When Cd₄Te₃Se (#31) is calculated with r2SCAN+rVV10, the volume per atom is 33.0 Å³/atom. We ran HSE06+D3(BJ) on InGaSe2I2 (Cm) and found that its volume per atom is 31.2 Å³/atom. When Sr₂PtAl (#160) (+1% uniaxial strain along [11-20]) is calculated with HISS, the electronic DOS in a window of about ±0.2 eV centered on the Fermi energy is 0.656 states/eV per atom, the average Fermi velocity is 5.460 10⁵ m/s, the ΔE vs. the undeformed cell is 0.503 meV/atom and the uniaxial normal stress (compression negative) is 0.396 GPa. We ran r2SCAN with spin–orbit coupling on Zr2Ni2GaSb (I-42d) (remark: The undoped crystal's own electrons and holes change the coefficient by 10 μV/K or more up to 10¹⁸ per cm³ at 600 K and up to 10²⁰ at 900 K, and the second set's often at heavier doping and lower temperature too. Those values, of which some even have their sign reversed, hang on the gap, and on giving electrons and holes the same relaxation time. HSE06 gives these bands a gap of 0.71 eV) and found that its carrier concentration n = p in the undoped material at 600 K is 3.9e+17 per cm³ and its carrier concentration n = p in the undoped material at 900 K is 7.8e+18 per cm³. We ran r2SCAN on Ca4PrO(BO3)3 (Cm) and found that its gap to the next-higher conduction band is 0.23 eV, its effective mass (holes) is 2.8 m0, its m*_DOS,h is 2.8 m0 and its N_V (300 K) is 1.2e+20 per cm³. When Ba2AuP3 (Fmmm) is calculated with r2SCAN+rVV10, the partial DOS of Ba 5d states at E_F per eV and Ba atom is 0.18, the partial DOS of Au 5d states at E_F per eV and Au atom is 0.11 and the partial DOS of P 3p states at E_F per eV and P atom is 0.45. We ran r2SCAN on Na₃YCr₂S₆ (#12) and found that its VB1–VB2 splitting in the spin channel of the VBM is 0.00 eV. When a (130) slab of Tm₃Mg₁₁ (#71) is calculated with r2SCAN, the surface energy per unit area is 0.88 J/m². We ran r2SCAN and r2SCAN+rVV10 on MgCdSe₂ (#8) (remark: signs depend on the cell's orientation) and found that its lattice contribution to the linear electro-optic coefficient r11 is 0.51 pm/V, its lattice contribution to the linear electro-optic coefficient r42 is -0.46 pm/V, its lattice contribution to the linear electro-optic coefficient r23 is -0.40 pm/V, its lattice contribution to the linear electro-optic coefficient r31 is -0.16 pm/V, its lattice contribution to the linear electro-optic coefficient r53 is -0.10 pm/V and its lattice contribution to the linear electro-optic coefficient r62 is -0.16 pm/V. We ran r2SCAN on Zn₂SnTa₂O₈ (#15) and found that its convex hull distance ΔE_hull is 73 meV/atom, its atomization energy per atom is 5.78 eV per atom, its mass per unit volume is 7.48 g/cc and its energy of formation including the spin-orbit interaction is -2.324 eV per atom. We ran PBEsol with spin–orbit coupling on La2IrAu3Ge4 (P4mm) and found that its ρ_a(300 K) is 26 μΩ cm and its electrical resistivity along the c axis at 300 K is 54 μΩ cm. We ran r2SCAN+rVV10, from the elastic constants on BaBe8As2P4 (Immm) and found that its polycrystalline longitudinal sound velocity is 6.99 km/s, its transverse elastic wave velocity v_t of the polycrystalline material is 4.34 km/s and its elastic Debye temperature is 573 K. We ran r2SCAN on Hf₄GePN₂ (#187) and found that its V_zz at the N nucleus is -0.24 ×10²¹ V/m², its EFG asymmetry (N) is 0.00, its magnitude of e²qQ/h at the N site is 0.121 MHz and its highest ν_NQR(N) is 0.091 MHz. We ran r2SCAN with HSE06 band edges on an Al_Zn center in LiNbO3-type zinc metatitanate (#161) (remark: further charges may be stable) and found that its zero-phonon line for hole capture in charge state 0 is 3.81 eV, its E_rel (h⁺ capture at q = 0) is 0.73 eV, its mean phonon energy E_ph for capture of a hole by the 0 charge state is 79 meV, its Huang–Rhys factor (lower bound) for hole capture in the 0 charge state is 9.3, its classical NMP hole-capture barrier (initial charge state 0) is 3.21 eV and its E_em (radiative h⁺ capture, initial charge 0) is 3.07 eV. When LuGa₂Al (#63) is calculated with r2SCAN, the magnetic moment is 0.00 μB per atom. We ran HSE06 on Ba3BiO6 (P21/c) and found that its theoretical bandgap E_g for a single spin orientation is 3.84 eV. When BaAu₂Te₂ (#141) is calculated with r2SCAN with spin–orbit coupling, the intrinsic thermopower at 600 K with a scattering rate proportional to the density of states is -685 μV/K and the intrinsic thermopower at 900 K with a scattering rate proportional to the density of states is -526 μV/K. When D022 VNi3 (I4/mmm) is calculated with r2SCAN, the u_rms,∥c(V, 298 K) is 0.062 Å, the rms thermal displacement of V atoms normal to the c axis at 298 K is 0.060 Å, the u_rms,∥c(Ni, 298 K) is 0.063 Å and the rms thermal displacement of Ni atoms normal to the c axis at 298 K is 0.062 Å. When Au(111) on HfO2(111) (baddeleyite structure) is calculated with r2SCAN+rVV10 with HSE06 band edges, the φ_Bn is 2.39 eV. In the lab, Au on HfO2 shows a Schottky barrier for electrons of 3.7 eV (ALD film on (100) Si, internal photoemission). When Pt₁₆ZrBi (#12) is calculated with LDA, the electronic DOS in a window of about ±0.4 eV centered on the Fermi energy is 0.922 states/eV per atom. When Hg5SeTe4 (I-4m2) is calculated with r2SCAN, the E_f is -0.20 eV per atom. When Y₄Bi₂N (#139) is calculated with r2SCAN+rVV10, the magnetic moment is 0.21 μB per atom. We ran HSE06 on a random alloy of TiO1.938Se0.062 (Pbca) and found that its theoretical electronic band gap E_g with SOC included is 2.11 eV. We ran r2SCAN with HSE06 band edges on a Fe_Zn center in BeZnGe₂As₄ (#82) and found that its transition level ε(1+/0) measured from the VBM is 0.06 eV, its transition level ε(1+/0) measured down from the CBM is 1.25 eV, its transition level ε(0/1-) measured from the VBM is 0.79 eV and its transition level ε(0/1-) measured down from the CBM is 0.52 eV. We ran r2SCAN on a V_Ti⁰ center in Na2Ti3O7-type lithium trititanate (Ti-rich) and found that its formation energy E_f is 12.89 eV. We ran r2SCAN+D3(BJ) on niobium ditelluride (#187) and found that its volume per atom is 26.6 Å³/atom. Experiment gives NbTe2 (C2/m) a volume of 26.20 Å³/atom (diffraction). We ran HSE06 with spin–orbit coupling on Ba₂SrCaTe₄ (#10) and found that its carrier concentration n = p in the undoped material at 900 K is 3.3e+14 per cm³. When Fm-3m Ca(100) on P63/mmc Os(10-10) is calculated with r2SCAN+rVV10, the work per unit area to separate the interface into two free surfaces is 2.72 J/m², the minimum distance across the interface d_min is 2.90 Å and the contact potential across the interface is -2.36 eV. We ran r2SCAN+rVV10 on CoOs(NH₃)₆(SCN)₆ (#2) and found that its N_V (300 K) is 7.4e+20 per cm³, its VB1–VB2 splitting in the spin channel of the VBM is 0.09 eV and its absolute VBM↑–VBM↓ separation is 0.18 eV. When NaBS₂O₈ (#13) (at 300 K) is calculated with r2SCAN, the phonon frequency at which cumulative κ_lat reaches 90% of the total is 637 cm-1. When the (11-20) surface of Ti2Sn (P63/mmc) (ending in Ti2Sn over Ti2Sn) is calculated with r2SCAN, the surface energy per unit area is 1.46 J/m². When Ce₂InO₂ (#139) is calculated with r2SCAN+rVV10, the volume per atom is 21.5 Å³/atom.